compound & space group & case & theory & remark & result & lab value \\
\hline
Mo5W6Sc & Immm & - & DFT-r2SCAN & - & Re(ε) at 633 nm -1.3; imaginary part of the dielectric function at 633 nm 26 & - \\
CuZnSe2O6 & P21/c & - & r2SCAN+U & - & energy above the hull (EAH) 38 meV atom⁻¹; mass density 5.46 g/cm³ & - \\
SiPN3 & P21 & at 300 K & DFT-r2SCAN & - & lattice thermal conductivity κL of an individual 100 nm crystallite along the a axis 33 W/(m K); single-grain lattice thermal conductivity κl (b axis, 100 nm grain) 35 W/(m K); lattice thermal conductivity κL of an individual 100 nm crystallite along the c axis 39 W/(m K) & - \\
As2TeSe2 & C2/m & - & GW (G0W0@r2SCAN) & - & calculated direct band gap 1.15 eV; quasiparticle renormalization factor Z at the VBM 0.76; renormalisation factor Z at the conduction-band minimum 0.77; calculated band gap including spin-orbit coupling 0.97 eV; calculated lowest direct bandgap including spin-orbit interaction 1.10 eV & As2TeSe2 (amorphous): optical gap 1.01 eV (optical absorption edge) \\
La3NS3 & Pnma & at 300 K & DFT-r2SCAN & - & phonon thermal conductivity along the a axis 1.3 W/(m K); lattice thermal conductivity κl in the b direction 3.6 W/(m K); LTC along the c-axis 1.4 W/(m K) & - \\
LaOs2 in contact with InGaAs2(110) & - & - & r2SCAN with HSE06 band edges & this method failed its lab check & n-type Schottky barrier height -0.06 eV; p-type Schottky barrier height 0.58 eV & - \\
Co6HfSc5 & Cmmm & - & DFT-r2SCAN & - & N(EF) 0.36 per eV per atom & - \\
NiAs-type SnIr & - & +1% biaxial strain in the (11-20) plane & DFT-HSE06 & - & volume per atom 19.3 Å³ per atom & unstrained SnIr (P63/mmc): volume 19.05 Å³/atom (diffraction) \\
HfGaSbO6 & P42nm & - & DFT-r2SCAN & - & 11 component of the elastic stiffness tensor in Voigt notation 281 GPa; 12 component of the elastic stiffness tensor in Voigt notation 180 GPa; 13 component of the elastic stiffness tensor in Voigt notation 152 GPa; 33 component of the elastic stiffness tensor in Voigt notation 444 GPa; 44 component of the elastic stiffness tensor in Voigt notation 106 GPa; 66 component of the elastic stiffness tensor in Voigt notation 205 GPa & - \\
Co2Rh3Ir3 & Immm & - & DFT-r2SCAN & - & EFG Vzz (Co) 3.12 ×10²¹ V/m²; EFG asymmetry (Co) 0.01; unsigned quadrupole coupling constant (QCC) of Co 31.6 MHz; highest nuclear quadrupole resonance frequency of cobalt 6.78 MHz & - \\
SrBe2(PO4)2 & P21/c & - & DFT-r2SCAN & - & shear elastic modulus 50.7 GPa; Young's modulus E 127 GPa; Poisson's ratio 0.25; mass density 3.24 g/cm³; hydrostatic bulk modulus 81.2 GPa; universal elastic anisotropy index 0.62 & density 3.244 g/cm³ (strontiohurlbutite, calculated from X-ray cell, X-ray diffraction) \\
Al11MnLaO19 & P63mc & - & r2SCAN+U shifted to the HSE06 gap & - & zero-frequency electronic refractive index 1.74; electronic part of the relative permittivity (εel) 3.03; n at 589 nm 1.75; Δn(λ → ∞) 0.007; birefringence at a wavelength of 589 nm 0.007; Abbe number 76 & - \\
YPtSi3 & I4mm & (100) surface & DFT-r2SCAN & - & workfunction 4.13 eV & - \\
Y3BiO7 & P-1 & - & DFT-r2SCAN & - & highest infrared-active longitudinal optical mode frequency 665 1/cm & - \\
m-silver dimolybdate & - & - & DFT-HSE06 & - & calculated VBM–CBM gap 3.18 eV & Ag2Mo2O7 (P-1): band gap 2.63 eV (diffuse reflectance) \\
ScSr2O3Cl & C2/m & - & r2SCAN+rVV10 & - & shear elastic modulus 51 GPa; Young's modulus E 127 GPa & - \\